Computed values

Compound; Symmetry; Case; Functional; Remark; Result; experiment
In3AlAs4; P-4m2; Ga substituting for In (site 1 of 2), 1 in 12; HSE06; -; "theoretical largest gap near EF 0.920 eV; theoretical gap between the highest occupied and lowest unoccupied levels 0.920 eV"; -
Ba2MgSi2O7; P-421m; -; HSE06; -; "theoretical largest gap near EF 6.264 eV; theoretical gap between the highest occupied and lowest unoccupied levels 6.264 eV"; Ba2MgSi2O7 (phase not stated): band gap = 7.44 eV (approximate, host of Eu-doped phosphor, photoluminescence excitation)
rhombohedral Ba₄HfO₆; R-3c, No. 167; -; r²SCAN+D3(BJ); -; "theoretical largest gap near EF 3.534 eV; theoretical gap between the highest occupied and lowest unoccupied levels 3.534 eV"; -
rhombohedral Sn₂GeSi₃N₈; R3m, No. 160; Sb(Sn) defect (4-fold site), 1 out of 4; HSE06; -; "theoretical largest gap near EF 1.919 eV; theoretical gap between the highest occupied and lowest unoccupied levels 0.000 eV"; -
orthorhombic BaP₂O₄H₄; Ccce, No. 68; neutral Hᵢ defect, 44-atom host supercell; r²SCAN+rVV10; -; "theoretical largest gap near EF 2.985 eV; theoretical gap between the highest occupied and lowest unoccupied levels 1.471 eV"; -
melilite-type K₂CoV₂O₇; -; -; HISS; -; "theoretical largest gap near EF 4.863 eV; theoretical gap between the highest occupied and lowest unoccupied levels 4.863 eV; largest local spin magnetic moment μ_spin 2.631 μ_B"; -
rhombohedral GeAs₂Te₄; R-3m, No. 166; In(As) defect, 1 out of 8; HSE06; -; "theoretical largest gap near EF 0.387 eV; theoretical gap between the highest occupied and lowest unoccupied levels 0.387 eV"; -
orthorhombic Pb₃SnS₄; Amm2, No. 38; As(S) defect (next to 3 Pb and 2 Sn), 1 out of 12; HSE06; -; "theoretical largest gap near EF 0.884 eV; theoretical gap between the highest occupied and lowest unoccupied levels 0.000 eV"; -
GaAl5P6; P31m; Si substituting for Al (site 1 of 2), 1 in 15; LDA; -; "theoretical largest gap near EF 1.473 eV; theoretical gap between the highest occupied and lowest unoccupied levels 0.000 eV"; -
tetragonal Mg₃CdTe₄; P-4m2, No. 115; Sb(Te) defect (next to 2 Cd and 2 Mg), 1 out of 16; r2SCAN; doubtful; theoretical largest gap near EF 2.033 eV; Mg3CdTe4 (alloy, F-43m): band gap = 2.8 eV (film)
Rh2O3(II)-type Al₂O₃; -; H(O) defect (site 1 of 2), 1 out of 24; HSE06; -; "theoretical largest gap near EF 5.190 eV; theoretical gap between the highest occupied and lowest unoccupied levels 1.661 eV; net spin magnetization integrated over the cell 1 μ_B; largest local spin magnetic moment μ_spin 0.067 μ_B"; undoped Al2O3 (α, R-3c): band gap = 8.8 eV (300 K)
monoclinic I; C2, No. 5; Cl(I) defect (site 3 of 4), 1 out of 24; HSE06+D3(BJ); -; "theoretical largest gap near EF 1.397 eV; theoretical gap between the highest occupied and lowest unoccupied levels 1.397 eV"; undoped I2 (orthorhombic): band gap = 1.3 eV (approximate value)
monoclinic GaAlNSb; Cc, No. 9; neutral Vac(Sb) defect, 40-atom host supercell; HSE06; -; "theoretical largest gap near EF 0.526 eV; theoretical gap between the highest occupied and lowest unoccupied levels 0.526 eV; net spin magnetization integrated over the cell 1 μ_B; largest local spin magnetic moment μ_spin 0.099 μ_B"; -
Y2Sc2GaN5; R3m; Pb substituting for Sc (site 2 of 2), 1 in 6; PBEsol; -; "theoretical largest gap near EF 0.651 eV; theoretical gap between the highest occupied and lowest unoccupied levels 0.000 eV"; -
monoclinic K₃BP₂; C2/c, No. 15; neutral Vac(B) defect, 24-atom host supercell; HISS; -; "theoretical largest gap near EF 1.090 eV; theoretical gap between the highest occupied and lowest unoccupied levels 1.090 eV; net spin magnetization integrated over the cell 1 μ_B; largest local spin magnetic moment μ_spin 0.195 μ_B"; -
rhombohedral In₆ReO₁₂; R-3, No. 148; -; mBEEF; -; "theoretical largest gap near EF 1.952 eV; theoretical gap between the highest occupied and lowest unoccupied levels 0.149 eV"; -